DFT results

DFT-r2SCAN predicts that Ba3Bi2F12 in P1 has a conduction-band effective mass of 2.10 m_e.

DFT-PBEsol gives Mo4Ru3Al in Pmmm a theoretical energy band gap of 0.00 eV.

r²SCAN+SOC predicts that Mn4Ni15Pd in P4/mmm has an orbital moment of Pd for c-axis magnetisation of 0.030 μB and a local orbital moment on Pd for spin quantisation along the a axis of 0.035 μB.

r²SCAN+rVV10 predicts that AuPbRbS2 in Cmme has an energy above the hull (EAH) of 104 meV atom⁻¹, a cohesive energy per atom of 3.46 eV per atom, a ρ of 6.16 g/cm³ and a SOC-corrected formation energy of -0.625 eV per atom.

DFT-r2SCAN gives TiRh5Si in P4/mmm a mean Ti Bader volume of 9.0 Å3, a mean Rh Bader volume of 16.3 Å3 and a mean Si Bader volume of 9.1 Å3.

DFT-r2SCAN predicts that BaZn2Ga6 in P4/mmm has an interband ε_2 at 0.5 eV of 106, an interband ε_2 at 0.75 eV of 59, an interband ε_2 at 1 eV of 39, an interband ε_2 at 1.25 eV of 30, an interband ε_2 at 1.5 eV of 24 and an interband ε_2 at 2 eV of 29.

Experiment gives unstrained CrPt3 (Pm-3m) a volume of 14.52 Å³/atom (diffraction). DFT (LDA) predicts that L12-ordered CrPt3 (+0.75% biaxial strain in the (001) plane) has a cell volume per atom of 14.1 A^3/atom.

DFT-r2SCAN gives CsGe4Li12Na3O16 in I4/m an average vibrational frequency of the cesium atoms of 89 cm⁻¹, an average vibrational frequency of the sodium atoms of 145 cm⁻¹, an average vibrational frequency of the lithium atoms of 416 cm⁻¹, an average vibrational frequency of the germanium atoms of 297 cm⁻¹ and an average vibrational frequency of the oxygen atoms of 421 cm⁻¹.

DD-RSH-CAM predicts that Mo on Sc's site in Sc6MoO12 in R-3 (remark: further charges may be stable) has a trap level E_t − E_v (+3/+2) of 3.16 eV, a trap depth E_c − E_t (+3/+2) of 1.49 eV, a trap level E_t − E_v (+2/+1) of 3.47 eV and a trap depth E_c − E_t (+2/+1) of 1.18 eV.

DFT-r2SCAN gives Al2In5Ti4 in P2/m a C44 of 78.8 GPa, a C55 of 48.7 GPa, a C66 of 77.2 GPa, a C15 of -12.2 GPa, a C25 of 0.2 GPa and a C35 of 6.3 GPa.

DFT-r2SCAN gives Ga3IrZr3 in Cmcm a 4p-projected electron count per Ga site in the occupied bands of 2.4 and a normalized first moment of the occupied Ga 4p projected density of states about E_F of -2.90 eV.

r²SCAN+SOC predicts that KZn4(PO4)3 in Pccn has a valence-band spin splitting of 0.00 meV, a linear spin-splitting coefficient for holes of 0.00 eV Å, a spin splitting Δ_CB of 0.00 meV and a spin-splitting coefficient α_CB of 0.00 eV Å.

HSE06+SOC predicts that Ge2SeTe in Pmc21 has a Seebeck coefficient S_a of the undoped material at 300 K of 64 uV/K, a Seebeck coefficient S_a of the undoped material at 600 K of 114 uV/K, a Seebeck coefficient S_a of the undoped material at 900 K of 116 uV/K, a Seebeck tensor component S_bb at 600 K without doping of 79 uV/K and a Seebeck tensor component S_bb at 900 K without doping of 89 uV/K.

SevenNet-l3i5 (machine-learned potential) gives CdTa2O6 in C2/m a ΔH_f of -2.47 eV per atom.

strained cells' levels (r²SCAN, without spin-orbit coupling) gives As2MgZn2 in P-3m1 (temperature: 600, bands: hse06, carriers: electrons, doping: 19) a CBM deformation potential E_def of 2.7 eV.

DD-RSH-CAM predicts that a W-for-Nb substitution (W(Nb)) in wolframite-type scandium niobate has a full width at half maximum of the emission band at 300 K for hole capture at charge 0 of 0.76 eV.

DFT-r2SCAN gives O7Sc2SnTi in Cm a ΔH_f of -3.09 eV per atom.

DFT-r2SCAN gives O56P16Ta7 in P-1 a net magnetization of 0.04 μB per atom.

DFT-r2SCAN gives In4IrPdY2 in Amm2 a theoretical band gap with SOC of 0.00 eV.

DFT-r2SCAN gives Ba2Pd2Sr3 in C2/m a principal EFG component V_zz at the Ba site of -4.33 ×10²¹ V/m², a Ba quadrupolar asymmetry parameter η_Q of 0.99, an abs(C_Q) for Ba of 24.7 MHz, a highest nuclear quadrupole resonance frequency of barium of 14.2 MHz, a principal EFG component V_zz at the Pd site of -5.40 ×10²¹ V/m² and a Pd quadrupolar asymmetry parameter η_Q of 0.68.

EAM (force field) gives CuAl8 in I4/mmm an elastic stiffness coefficient c44 of 39.46 GPa, an isotropic Poisson ratio (VRH) of 0.333, an isotropic aggregate V_P of 6.465 km/s, a polycrystalline transverse sound velocity of 3.238 km/s and a Θ_D (elastic) of 428.1 K.

r²SCAN+rVV10 predicts that ZnAlAsSe in Pmm2 has a ρ of 4.52 g/cm³, an energy above the convex hull of competing phases of 40 meV atom⁻¹ and a cohesive energy per atom of 3.48 eV per atom.

r²SCAN with HSE06 band edges predicts that O vacancy in KMgP3O9 in P-6c2 (site 12l at 0.07 0.41 0.12) (remark: further charges may be stable) has a full width at half maximum of the emission band at 300 K for electron capture at charge +1 of 1.00 eV.

MS-B86bl predicts that a Pt-for-Pd substitution (Pt(Pd)) (site 1 of 4) in BiCa2Pd9 in P4/mmm (1 in 18) has a density of states N(E) averaged over approximately E_F ± 0.4 eV of 0.710 states/eV per atom.

DFT-r2SCAN predicts that CrMnPtZn in F-43m has a net magnetization of 0.21 μB per atom.

DFT-r2SCAN predicts that K3O13Si2Ta3 in P-62m has an energy above the hull (EAH) of 6 meV atom⁻¹, a cohesive energy per atom of 6.44 eV per atom, a ρ of 5.50 g/cm³ and a SOC-corrected formation energy of -2.975 eV per atom.

DFT-r2SCAN predicts that the FeNi (0 0 1) surface in C2/m (top layer Fe, then Ni) has a local magnetic moment of the topmost Fe atoms of 3.14 μB and a local magnetic moment of the topmost Ni atoms of 0.74 μB.

DFT-r2SCAN predicts that AlLaSi2 in P-3m1 has a resistivity temperature coefficient α at 300 K of 0.40 % per K, a specific electrical resistance at 77 K of 3.4 μΩ·cm, a 8 nm wire resistivity at 300 K along the best of three axes of 35 μΩ·cm, an electronic mean free path λ at T = 300 K weighted by contribution to the current of 8.9 nm, a τ_Drude (300 K) of 12 fs and a κ_el at 300 K from the Wiedemann–Franz relation of 25 W m-1 K-1.

DFT-r2SCAN predicts that Ir3Sb4Sr2 in Fmmm has a ρλ figure of merit along the worst transport axis of 48.2 ×10⁻¹⁶ Ω m².

DFT-HSE06 predicts that Sc3Hf2AlRh6 in Immm (-2.4% biaxial strain in the (010) plane) has a cell volume per atom of 16.3 A^3/atom.

DFT-HSE06 gives C2H3ClCu2N4S in C2/c a theoretical energy band gap of 3.82 eV.

r²SCAN+rVV10 gives a Li2ZrF6(10-10) [P-31m]/SiO2(01-11) [P3221] stack a work of separation of 0.437 J/m^2, a shortest interatomic distance across the interface of 1.61 Å and an interface dipole barrier of -0.243 eV.